[r2SCAN+U] Ca2Ni3O8 (C2/m): mean electron effective mass = 2.10 electron masses
[DFT (r2SCAN)] LaMn6As4 (P-6m2) (remark: metallic, and in good metals electrons carry most of the heat): bulk over shear modulus = 1.52, longitudinal sound speed = 4.53 km/s, transverse sound speed = 2.68 km/s, mean sound speed = 2.97 km/s, Debye temperature = 341 K, minimum lattice thermal conductivity = 0.82 W/(m K)
[r2SCAN+rVV10] Rb2CaSn2Se4 (C2/m): mean electron effective mass = 0.35 electron masses
[HSEsol] chalcopyrite silver indium telluride, (100) biaxial strain, ε = +1%: computed band gap = 0.86 eV [observed: unstrained AgInTe2 (I-42d): band gap 0.96 eV]
[DFT (PBEsol)] NaLi3Be2Te4 (Cm): bulk modulus = 28 GPa
[HISS] PbMgSnSe3 (Imm2): computed smallest direct gap = 1.382 eV, hole mass (harmonic mean over directions) = 0.275 m_e
[r2SCAN+rVV10] Fm-3m NbC(100) on Pnma BeAl2O4(010): shortest distance across = 2.15 Å, interface dipole = -0.0781 eV
[r2SCAN+D3] a-S-Si-Ge-Se-Sb (20 at.% Si, 14 at.% Ge, 10.1 at.% Se and 10 at.% Sb, balance S) (remark: a learned potential made the glass): formation energy = -0.395 eV/atom
[DFT (r2SCAN)] Cu3TiSe4 (P-43m): states at the Fermi level = 1.10 per eV per atom
[r2SCAN, from the Fermi surface] FeB-type zirconium monogermanide: mean plasma frequency = 2.37 eV
[DFT (r2SCAN)] monoclinic BaMo2TeO9: elastic constant (C11) = 78.0 GPa, elastic constant (C12) = 32.4 GPa, elastic constant (C13) = 31.8 GPa, elastic constant (C22) = 116 GPa, elastic constant (C23) = 47.0 GPa, elastic constant (C33) = 110 GPa
[r2SCAN+rVV10 shifted to the HSE06 gap] K6OSe2 (P-3m1): onset of direct absorption at 1 per μm = 2.87 eV, computed onset above band gap = 0.05 eV, onset of direct absorption at 10 per μm = 3.80 eV, direct absorption at 589 nm = 0.00 per μm, efficiency of an ideal solar cell 0.5 μm thick by direct absorption = 5.8 %
[r2SCAN+rVV10] BaLa5Se8 (I-4): resistivity times mean free path along worst axis = 47.4 ×10⁻¹⁶ Ω m²
[r2SCAN+rVV10] C14H14BrN (P-1): computed band gap = 3.50 eV
[DFT (r2SCAN)] Ag2InBSe4 (I-4), neutral vacancy on the Ag sublattice (VAg), 2c position, (x, y, z) = (0, 0.5, 0.25), silver-rich environment: unrelaxed formation energy = 0.72 eV
[r2SCAN with HSE06 band edges] wurtzite ZnO (P63mc), Mn on Zn's site, in the growth that favours it most: formation energy with Fermi level at valence band top (charge +3) = -2.21 eV, formation energy with Fermi level at valence band top (charge +2) = -2.06 eV, formation energy with Fermi level at valence band top (charge 0) = 0.01 eV
[r2SCAN+SOC] Rb3KNa2Br6 (C2/m): valence spin splitting = 0.00 meV, valence spin splitting coefficient α = 0.00 eV Å, conduction spin splitting = 0.00 meV, conduction spin splitting coefficient α = 0.00 eV Å
[hybrid DFT (HSE06)] beta-silver bismuth selenide: electronic permittivity = 17.0, refractive index = 4.12, birefringence = 0.501, reflectance below the gap = 0.371, electronic polarisability = 20.0 Å³ per formula unit
[vdW-DF3-opt2] Zr3Sn (Pm-3m), In at the Sn position (InSn), sublattice concentration 1/8: density of states within about 0.4 eV of the Fermi level = 1.249 states/eV per atom
[r2SCAN+D3(BJ)] C2H3N (P21/c), at 6 GPa (remark: without LO-TO splitting): highest zone-center phonon frequency = 3175 cm⁻¹ [observed: C2H3N (P21/c) at ambient pressure: highest zone-centre phonon 3000 cm⁻¹ (81 K, infrared transmission)]
[r2SCAN+rVV10] Ba6RhPd (C2/m) (remark: metallic, and in good metals electrons carry most of the heat): bulk over shear modulus = 1.57, longitudinal sound speed = 2.30 km/s, transverse sound speed = 1.35 km/s, mean sound speed = 1.50 km/s, Debye temperature = 123 K, minimum lattice thermal conductivity = 0.21 W/(m K)
[DFT (r2SCAN)] HfTaSnC (P-3m1): mean Bader charge (Hf) = 1.63 e, mean Bader charge (Ta) = 1.36 e, mean Bader charge (Sn) = -0.84 e, mean Bader charge (C) = -2.15 e
[DFT (r2SCAN)] Sc4GaAsTe2 (P2/m): resistivity times mean free path along worst axis = 53.7 ×10⁻¹⁶ Ω m²
[DFT (r2SCAN)] Ba2Mg4ZnGa3 (P-4m2): volume = 26.2 Å³ per atom
[r2SCAN+rVV10] Na2UTiTe4 (P2/m): computed band gap with spin-orbit coupling = 0.00 eV
[r2SCAN+rVV10] vanadium(V) oxyfluoride (Pna21): electron mass (along b) = 20 m_e, electron mass (along c) = 28 m_e, electron mass (along a) = 29 m_e
[r2SCAN+rVV10] LiTl5Br6 (C2/m): volume = 32.6 Å³ per atom
[DFT (r2SCAN)] Ga2B5N6P (R3m), (0001) biaxial strain, ε = +2%: energy relative to the unstrained cell = 10.56 meV/atom, mean in-plane stress, positive in tension = 10.47 GPa
[r2SCAN+U] Rb3Co(NO3)Cl4 (Pnma): energy above hull = 0.0 meV/atom, density = 2.91 g/cm³
[DFT (r2SCAN)] MgBeSn2P4 (I-4), (112) surface, terminated by 2 P (out of 3 P), with MgBeSn2 beneath, from the bulk band edges: surface ionization energy = 5.72 eV
[r2SCAN+rVV10] Ba2MgHfS5 (Cmc21): formation energy = -2.08 eV per atom
[hybrid DFT (HSE06)] BaMo4O8(PO4)2 (I-42m), Nb at the Mo position (NbMo): transition level above valence band (+1/0) = 0.77 eV, transition level below conduction band (+1/0) = 2.45 eV, transition level above valence band (0/-1) = 2.33 eV, transition level below conduction band (0/-1) = 0.88 eV